* V6ON5 in #189: DFT (PBEsol) K_0 352 GPa
* Fe9Si in #123: DFT (r2SCAN) K_0 177 GPa
* Cs4K2Rb2Se3S in Fmm2: DFT (PBEsol) K_0 15 GPa
* Y2Bi2O7 in P21: DFT (r2SCAN) K_0 108 GPa
* Ni2MgO4 in #12: r2SCAN+U K_0 181 GPa
* Mo2O3 (dimolybdenum trioxide) in #167: r2SCAN+U K_0 196 GPa
* MoCu2O4 in #148: r2SCAN+U K_0 45 GPa
* Li2GeSe3 in #44: BLYP K_0 26 GPa
* Al3CuRu2 in #38: PET-OMat-S (machine-learned potential) (remark: doubtful: it relaxed to a cell whose proportions differ from the given one's by over 8%) K_0 155 GPa
* Ga3Al5N6Sb2 in #8: PET-OMAD-S (machine-learned potential) K_0 112 GPa
* FeMnLaCaO6 in #7: r2SCAN+U K_0 186 GPa
* Sc2SiO7C in #2: DFT (r2SCAN) K_0 152 GPa
* In7S10 in #155: r2SCAN+rVV10 K_0 21 GPa
* orthorhombic-I zirconium(IV) oxide: DFT (r2SCAN) K_0 225 GPa; vs experimental value: bulk modulus 290 GPa (OI)
* FeZr2Ge in #11: DFT (PBEsol) K_0 144 GPa
* Ni7Hf in #187: PET-OMat-S (machine-learned potential) K_0 187 GPa
* Ta6NaC6 in #139: DFT (r2SCAN) K_0 183 GPa
* Ba2CaPt4Zn3 in P-4m2: DFT (r2SCAN) K_0 70 GPa
* C6H7BrO4 in #2: r2SCAN+rVV10 K_0 11 GPa
* LaYAl6 in P-6m2: DFT (r2SCAN) K_0 69 GPa
* Hf2SnC MAX phase in P63/mmc: vdW-DF-cx K_0 151 GPa; vs experimental value: bulk modulus 169 GPa (211 MAX phase, hexagonal, powder, 300 K, high-pressure energy-dispersive XRD in DAC)
* TiAgS2 in #194: DFT (PBEsol) K_0 83 GPa
* Zn2MgLa in #38: hybrid DFT (HSE06) K_0 44 GPa
* α-ThSi2-type calcium disilicide: DFT (r2SCAN) K_0 66 GPa
* ErMoO4F in P21/c: DFT (r2SCAN) K_0 98 GPa
* Ba3MoN3 in P63/m: DFT (r2SCAN) K_0 39 GPa
* Sc6GeS3 in P21/m: DFT (r2SCAN) K_0 85 GPa
* Co2Y2LaB2N3 in #139: DFT (r2SCAN) K_0 178 GPa
* AlIrNb6 in #200: DFT (r2SCAN) K_0 200 GPa
* Ni3Mo4Si5 in #38: DFT (r2SCAN) K_0 253 GPa
* In2Ga2Sb3As in R3m: PET-OMAD-S (machine-learned potential) K_0 45 GPa
* RuTi2Ge2 in #127: DFT (r2SCAN) K_0 169 GPa